DFT results

## Ru2Fe [Cmcm]
r²SCAN results
largest site-resolved magnetic moment: 2.84 Bohr magnetons
energy advantage of parallel spin alignment over the best alternative arrangement: -245 meV per magnetic atom

## Co2La [I41/amd]
r²SCAN results
largest site-resolved magnetic moment: 1.61 Bohr magnetons
magnetisation μ_0M: 0.47 T
absolute DOS spin polarization at E_F: 35 %
energy advantage of parallel spin alignment over the best alternative arrangement: 39 meV per magnetic atom

## BaCrRuH6 [Cc]
r²SCAN results
largest site-resolved magnetic moment: 2.76 Bohr magnetons
magnetisation μ_0M: 0.00 T
energy advantage of parallel spin alignment over the best alternative arrangement: -36 meV per magnetic atom

## MnNb8 [C2/m]
r²SCAN results
largest site-resolved magnetic moment: 3.23 Bohr magnetons
magnetisation μ_0M: 0.00 T
absolute DOS spin polarization at E_F: 0.00 %
energy advantage of parallel spin alignment over the best alternative arrangement: -39.8 meV per magnetic atom

## CoSc3C4 [Immm]
r²SCAN results
remark: the magnetic order is undecided
largest site-resolved magnetic moment: 0.60 Bohr magnetons
magnetisation μ_0M: 0.00 T
absolute DOS spin polarization at E_F: 0.00 %
energy advantage of parallel spin alignment over the best alternative arrangement: -7 meV per magnetic atom

## GeRuO4 [P21/c]
r²SCAN results
largest site-resolved magnetic moment: 0.99 Bohr magnetons
magnetisation μ_0M: 0.00 T
energy advantage of parallel spin alignment over the best alternative arrangement: -185 meV per magnetic atom

## GdPaO4 [I41/amd]
r²SCAN results
largest site-resolved magnetic moment: 6.88 Bohr magnetons
magnetisation μ_0M: 0.00 T
energy advantage of parallel spin alignment over the best alternative arrangement: -1 meV per magnetic atom

## Ga4Fe3 [C2/m]
r²SCAN results
largest site-resolved magnetic moment: 2.54 Bohr magnetons
magnetisation μ_0M: 0.00 T
absolute DOS spin polarization at E_F: 0.00 %
energy advantage of parallel spin alignment over the best alternative arrangement: -9 meV per magnetic atom
experiment: ordered moment = 1.5 μB (base-centered monoclinic, for Fe, SQUID magnetometry), net moment = 0.643 μB/atom (at a low temperature, from the saturation magnetisation, on a single crystal)

## perovskite IrSrO3 [Pnma]
r²SCAN results
largest site-resolved magnetic moment: 0.46 Bohr magnetons
magnetisation μ_0M: 0.19 T
absolute DOS spin polarization at E_F: 87 %
energy advantage of parallel spin alignment over the best alternative arrangement: 18 meV per magnetic atom

## In4Fe3MnO12 [P-6m2]
r²SCAN+U results
largest site-resolved magnetic moment: 3.85 Bohr magnetons
magnetisation μ_0M: 0.00 T
energy advantage of parallel spin alignment over the best alternative arrangement: -137 meV per magnetic atom

## Co11Li22O20F4 [C2]
r²SCAN+U results
remark: the magnetic order is undecided
largest site-resolved magnetic moment: 2.63 Bohr magnetons
magnetisation μ_0M: 0.75 T
energy advantage of parallel spin alignment over the best alternative arrangement: -1 meV per magnetic atom

## FeNi5P [P4/mmm]
r²SCAN results
largest site-resolved magnetic moment: 3.37 Bohr magnetons
magnetisation μ_0M: 0.00 T
absolute DOS spin polarization at E_F: 0.00 %
energy advantage of parallel spin alignment over the best alternative arrangement: -22 meV per magnetic atom